{"formula": "F34Fe7Pb7", "sg": "P-1, #2", "xc": "r²SCAN+U", "calculated least direct gap [eV]": 1.01, "calculated band gap with spin-orbit coupling [eV]": 0.96}
{"formula": "chalcopyrite copper indium telluride", "case": "shear strain of +5.4% between the [110] and [001] directions", "xc": "DFT-PBEsol", "remark": "doubtful: the gap is so narrow that the bands may be crossed or inverted", "calculated smallest direct gap [eV]": 0.102, "measured": "unstrained CuInTe2 (I-42d): band gap = 0.96 eV"}
{"formula": "BrITl", "sg": "I4/mmm, #139", "xc": "r²SCAN shifted to the HSE06 gap + SOC", "refractive index at 589 nm (across c)": 2.20, "refractive index at 589 nm (along c)": 3.60}
{"formula": "AuMn", "sg": "P4/mmm, #123", "xc": "DFT (r2SCAN)", "plasma frequency [eV]": 5.91, "rms Fermi velocity [×10⁵ m/s]": 8.01, "resistivity times mean free path [×10⁻¹⁶ Ω m²]": 11.5, "lowest plasma frequency [eV]": 5.75, "highest plasma frequency [eV]": 6.23, "resistivity times mean free path along best axis [×10⁻¹⁶ Ω m²]": 10.3}
{"formula": "B5GdNiO10", "sg": "P21/c, #14", "xc": "r²SCAN+U", "bulk over shear modulus": 2.05, "longitudinal sound speed [km/s]": 7.70, "transverse sound speed [km/s]": 4.19, "mean sound speed [km/s]": 4.67, "Debye temperature [K]": 670, "minimum lattice thermal conductivity [W/(m K)]": 2.1}
{"formula": "silicon monosulfide", "sg": "Cmc21, #36", "xc": "r²SCAN+rVV10", "electron mass within layers [m_e]": 0.22, "electron density of states mass [m_e]": 0.57, "effective density of conduction states at 300 K [per cm³]": 1.1e+19, "distance to the next conduction band [eV]": 1.71, "hole mass [m_e]": 0.46, "hole mass within layers [m_e]": 0.36}
{"formula": "CrGaNi14", "sg": "P4/mmm, #123", "xc": "r²SCAN + SOC", "spin magnetisation [T]": 0.36}
{"formula": "As2OSr4", "sg": "I4/mmm, #139", "case": "C_As, in the growth limit that most favours this defect", "xc": "r²SCAN+rVV10 with HSE06 band edges", "formation energy with Fermi level in mid gap [eV]": 2.58}
{"formula": "ordered Hf0.5Zr0.5MoSi", "sg": "I4mm, #107", "xc": "PET-MAD-S 1.6 (machine-learned potential)", "lowest optical phonon at the zone centre (negative if imaginary) [cm⁻¹]": 112.1}
{"formula": "Lu4O", "sg": "Pm-3m, #221", "xc": "DFT-PBEsol", "energy of formation [eV per atom]": -1.10}
{"formula": "LaP3Zn3", "sg": "P63/m, #176", "xc": "DFT (r2SCAN)", "volume [Å³ per atom]": 22.5}
{"formula": "Ba3Nb2O9Ti", "sg": "P-3m1, #164", "xc": "r²SCAN+U", "vibrational free energy (50 K) [meV/atom]": 56, "vibrational free energy (100 K) [meV/atom]": 54, "vibrational free energy (200 K) [meV/atom]": 44, "vibrational free energy (298 K) [meV/atom]": 25, "vibrational free energy (600 K) [meV/atom]": -70, "vibrational free energy (1000 K) [meV/atom]": -253}
{"formula": "strontium indate", "sg": "Pnma, #62", "xc": "DFT (r2SCAN)", "density [g/cm³]": 6.81, "energy above competing phases [meV/atom]": -65, "cohesive energy [eV/atom]": 4.79}
{"formula": "R-3m NaN3(01-12) on P63/mmc WSe2(0001)", "xc": "r²SCAN+rVV10", "work of separation [J/m²]": 0.238, "shortest distance across [Å]": 3.21, "interface dipole [eV]": -0.137}
{"formula": "As3BiHf4Sc4", "sg": "I4mm, #107", "xc": "hybrid DFT (HSE06)", "remark": "doubtful: it includes the strain energy of another functional's geometry", "energy of mixing from ScHfBi and ScHfAs in the P4/nmm structure [meV/atom]": 33.85}
{"formula": "Ni4ScZn8", "sg": "I4/mmm, #139", "xc": "DFT (r2SCAN)", "elastic constant (C11) [GPa]": 252, "elastic constant (C12) [GPa]": 66.4, "elastic constant (C13) [GPa]": 72.7, "elastic constant (C33) [GPa]": 233, "elastic constant (C44) [GPa]": 54.7, "elastic constant (C66) [GPa]": 27.6}
{"formula": "amorphous Hf64Al36 oxide", "xc": "r²SCAN with HSE06's shift", "remark": "a learned potential made the glass", "calculated Tauc gap [eV]": 5.596, "refractive index at 633 nm": 1.970}
{"formula": "kappa-aluminum oxide", "case": "Mg_Al, 4a (0.18, 0.66, 0.01)", "xc": "DD-RSH-CAM", "remark": "further charges may be stable", "transition level above valence band (0/-1) [eV]": 2.70, "transition level below conduction band (0/-1) [eV]": 6.37, "measured": "Al2O3 (phase not stated): defect level above the valence band = 0.7 eV (for Mg, acceptor, Al site, hole emission energy, thermal annealing kinetics); Al2O3 (sapphire, R-3c): defect level above the valence band = 0.7 eV (single crystal, for Mg, 220 to 300 K, acceptor, thermal energy to free trapped hole, compensated crystals after UV excitation, thermal recombination kinetics)"}
{"formula": "AgBaGdS3", "sg": "Cmcm, #63", "case": "absolute temperature 300 K", "xc": "r²SCAN+rVV10", "frequency below which heat is carried (50%) [cm-1]": 45, "frequency below which heat is carried (90%) [cm-1]": 109}
{"formula": "kagome iron germanide", "case": "uniaxial strain ∥ [1-100]: -3.6%, transverse dimensions constant", "xc": "PET-OMat-S (machine-learned potential)", "lowest optical phonon at the zone centre (negative if imaginary) [cm⁻¹]": 137.2}
{"formula": "Ba4In2O", "sg": "I41/amd, #141", "xc": "DFT (r2SCAN)", "density [g/cm³]": 5.64, "energy above competing phases [meV/atom]": 10, "cohesive energy [eV/atom]": 3.41, "states at Fermi level [per eV per atom]": 0.07}
{"formula": "Br6Cs2SrZn", "sg": "Fm-3m, #225", "xc": "DFT-PBEsol", "energy of formation [eV per atom]": -1.74}
{"formula": "O6TeY2", "sg": "P212121, #19", "xc": "DFT (r2SCAN)", "mean electron mass [electron masses]": 0.64}
{"formula": "ordered K0.5Rb1.5TlI3", "sg": "C2, #5", "xc": "hybrid DFT (HSE06)", "remark": "doubtful: it includes the strain energy of another functional's geometry", "energy of mixing from K2TlI3 and Rb2TlI3 in the Immm structure [meV/atom]": 0.736}